Simulation summary

At the PBEsol level, In2Al2SbAs3 (P-4m2, tetragonal) shows an elastic constant C33 of 81.81 GPa, an elastic constant C44 of 35.88 GPa, a polycrystalline Poisson's ratio ν (Hill average) of 0.290, an estimated Vickers hardness (empirical correlation) of 4.389 GPa, an isotropic aggregate VP of 4.488 km/s and a polycrystalline transverse sound velocity of 2.441 km/s.
According to r2SCAN, a single Co ↔ Fe site swap in FeCo7 (Fm-3m, cubic) (charge: 0) has a formation energy of a pair of neighbouring anti-site defects of 0.05 eV.
According to r2SCAN, Ti2CrCo (Fm-3m, cubic) has an interband ε2 at 3 eV of 16 and an interband ε2 at 5 eV of 9.4.
According to r2SCAN, Cs2TiBr4Cl2 (I4/mmm) has a volume per atom of 33.9 A^3/atom.
At the PBEsol level, Zr4Nb4Al3Ga (Amm2, orthorhombic) shows a volume per atom of 18.8 A^3/atom.
According to r2SCAN with spin–orbit coupling, (NO2)ClO4 (C2/c) has a spin-splitting energy ΔE (VB) of 0.00 meV, an α (VB spin splitting) of 0.00 eV Å, a CB spin splitting of 0.00 meV and a conduction band spin splitting parameter αc of 0.00 eV Å.
According to r2SCAN, TiO2 (Pnma, orthorhombic) has an electron m* (∥ b) of 1.5 m₀, an effective mass of electrons along the crystallographic a axis of 2.0 m₀ and an electron effective mass along c of 35 m₀. Measurements on TiO2 (anatase, I41/amd) find an electron mass of 1 m_e (approximate) and an electron mass of 1 m_e (single crystal).
According to r2SCAN, SrAu4Ge3 (P4/mmm, tetragonal) has a main component Vzz of the EFG tensor at Sr of -1.87 ×10²¹ V/m², an asymmetry parameter η of the Sr EFG tensor of 0.00, a size of the Sr NMR quadrupolar coupling CQ of 13.8 MHz and a highest pure quadrupole resonance frequency of strontium of 2.30 MHz.
At the HSE06 level, Sb on W's site in 2H-WSe2 (P63/mmc) shows a zero-phonon line for electron capture in charge state 0 of 0.97 eV, a dFC (electron capture, initial charge state 0) of 0.05 eV, a PL peak position for radiative electron capture by the 0 charge state of 0.92 eV and a 300 K emission peak width (FWHM) for capture of a CBM electron by the 0 charge state of 0.12 eV.
According to r2SCAN+rVV10, amorphous Ti0.53Al0.47O1.765 (remark: a learned potential made the glass) has a Cahill-Pohl minimum thermal conductivity at room temperature of 1.3 W/m·K, a high-T Cahill-Watson-Pohl minimum thermal conductivity of 1.7 W/m·K, a vL of 7.18 km/s and a shear-wave velocity VS of 3.83 km/s.
According to r2SCAN, D022-ScAl3 (I4/mmm) (remark: metallic, and in good metals electrons carry most of the heat) has a bulk modulus divided by modulus of rigidity of 1.23, a longitudinal wave velocity of 7.93 km/s, a transverse wave speed cT of 4.96 km/s, an average elastic wave velocity vm of 5.46 km/s, a θD of 625 K and a theoretical minimum κL of 1.5 W/m·K.
At the r2SCAN level, LaIn3S6 (P21/m, monoclinic) shows a ΔE_hull of 31 meV/atom, an atomization energy per atom of 4.07 eV atom⁻¹ and a density ρ of 4.96 g/cc. Measurements on LaIn3S6 (orthorhombic, Pbam) find a density of 4.1 g/cm³ (directly measured density).
According to r2SCAN shifted to the HSE06 gap, NaPmCr2O8 (I-4m2, tetragonal) has a n⊥c (λ = 589 nm) of 2.11 and a refractive index nc at 589 nm of 2.24.
According to r2SCAN+rVV10 with HSE06 band edges, MgGeP2(001) contacted by Nb3Au(100) (remark: this method failed a lab check: a barrier's change between two metals on one substrate) has an Ec − EF at the interface of 0.673 eV and an EF − Ev at the interface of 1.41 eV.
At the r2SCAN+D3(BJ) level, a freestanding sheet of CaThI6 (C2/m, monoclinic) (number of layers: 3) shows a cleavage energy Ecl of 0.19 J/m².
At the r2SCAN level, Cu4AuZn3 (Pmma, orthorhombic) shows a spectral width of the hyperbolic regime of 0.00 eV and an absorptive part ε2 of the interband dielectric function averaged from 800 to 2500 nm of 32.
According to r2SCAN, harmonic, MgGeO3 (R3c) has a minimum optical phonon frequency at q = 0 (r2SCAN, imaginary given as negative) of 243 cm⁻¹, a max. phonon frequency at q = 0 (r2SCAN, without NAC) of 752 cm⁻¹, a lowest r2SCAN phonon frequency at zone-boundary points q = G/2 (negative if imaginary) of 155 cm⁻¹, a largest-magnitude imaginary frequency in the r2SCAN phonon spectrum (shown as negative, 0 if none) of 0 cm⁻¹, a maximum phonon energy ħω_max (r²SCAN) of 777 cm⁻¹ and an avg. phonon freq. (DFT, r2SCAN) of 421 cm⁻¹. Measurements on MgGeO3 (R-3) find a highest zone-centre phonon of 722 cm⁻¹ (powder, Raman and infrared spectroscopy).
According to r2SCAN, Mg2Co3Si (P63/mmc, hexagonal) has a main component Vzz of the EFG tensor at Mg of -0.87 ×10²¹ V/m², an asymmetry parameter η of the Mg EFG tensor of 0.00, a size of the Mg NMR quadrupolar coupling CQ of 4.20 MHz, a highest pure quadrupole resonance frequency of magnesium of 1.26 MHz, a main component Vzz of the EFG tensor at Co of -1.59 ×10²¹ V/m² and an asymmetry parameter η of the Co EFG tensor of 0.72.
At the r2SCAN level, Sc4ZnGa (C2/m, monoclinic) shows a ⟨q_Bader⟩(Zn) of -1.66 e and a ⟨q_Bader⟩(Ga) of -1.85 e.
At the r2SCAN+rVV10 level, C3H6MoN2O6 (P21/m, monoclinic) (at p = 4.5 GPa) shows a volume per atom of 8.8 A^3/atom. In the lab, C3H6MoN2O6 (P21/m) at ambient pressure shows a volume of 10.82 Å³/atom (173 K, diffraction).
At the r2SCAN level, hcp Gd (P63/mmc, hexagonal) shows a ρλ product along the least favorable axis of 28.2 ×10⁻¹⁶ Ω m² and a transport spin polarisation of 29 %.
According to r2SCAN with the coupling to phonons, TiP-type HfP (P63/mmc, hexagonal) has an electronic heat capacity coefficient γel (r2SCAN functional) of 1.67 mJ/(mol K²).
According to r2SCAN+U, Tl2NpF6 (P42/mnm, tetragonal) has a magnetization M of 0.33 μ_B/atom.
At the CAM-B3LYP level, Fe at the Al position (Fe_Al) in ScAl2N3 (I-4m2, tetragonal) (1/10 substitution) shows a calculated maximum gap around the Fermi energy of 6.014 eV, a calculated occupied-unoccupied gap of 6.014 eV, a net spin magnetic moment per cell of 5 μB and a largest single-site spin moment (m_max) of 3.861 μB.
At the r2SCAN level, the ScTi3C4(211) surface (Pm-3m, cubic) shows a vacuum work function of 2.52 eV.
At the r2SCAN with spin–orbit coupling level, mobile electrons in RuMo2Se4 (P-1, triclinic) (remark: The undoped crystal's own electrons and holes change the coefficient by 10 μV/K or more up to 10¹⁸ per cm³ at 600 K and up to 10¹⁹ at 900 K, and the second set's often at heavier doping and lower temperature too. Those values hang on the gap, and on giving electrons and holes the same relaxation time. r2SCAN usually makes a gap too narrow. HSE06 gives these bands a gap of 0.85 eV) shows a Seebeck coefficient (1e+18 cm⁻³ doping, 600 K) of -401 μV/K, a Seebeck coefficient (1e+19 cm⁻³ doping, 600 K) of -421 μV/K, a Seebeck coefficient (1e+20 cm⁻³ doping, 600 K) of -239 μV/K and a Seebeck coefficient (1e+21 cm⁻³ doping, 600 K) of -93 μV/K.
According to r2SCAN with spin–orbit coupling, Ba2GeAs2 (P21/c) (remark: The undoped crystal's own electrons and holes change the coefficient by 10 μV/K or more up to 10¹⁸ per cm³ at 600 K and up to 10¹⁹ at 900 K, and the second set's often at heavier doping and lower temperature too. Those values, of which some even have their sign reversed, hang on the gap, and on giving electrons and holes the same relaxation time. r2SCAN usually makes a gap too narrow. HSE06 gives these bands a gap of 0.91 eV) has a ni(600 K) of 1.7e+17 cm⁻³ and a ni(900 K) of 3.1e+18 cm⁻³.
According to r2SCAN+rVV10, Cs2SrMgAs2 (P-4m2) has an E(VB) − E(VB−1) of 0.32 eV.
At the HSE06 level, the BaSiF6(01-12) surface (R-3m, rhombohedral) (terminated by a half-occupied layer of F over 2 F and BaSi, from the bulk band edges) shows a CBM depth below vacuum of 0.13 eV.
At the r2SCAN+rVV10 level, Cu2MgSiS4(010) covered by Bi2O2Se(101) shows an interfacial work of separation of 0.434 J/m², a d_min (film–substrate) of 2.09 Å and an interface dipole potential step ΔV of -0.715 eV.
At the r2SCAN level, La2Ni4RhGe3 (P-4m2, tetragonal) shows a Ni–Ge nearest-neighbor distance of 2.39 Å, a Ni–Rh nearest-neighbor distance of 2.47 Å and a La–Ni nearest-neighbor distance of 3.12 Å.
At the r2SCAN level, CaMg4Ga2 (Cmmm, orthorhombic) shows a ρλ product along the least favorable axis of 15.1 ×10⁻¹⁶ Ω m².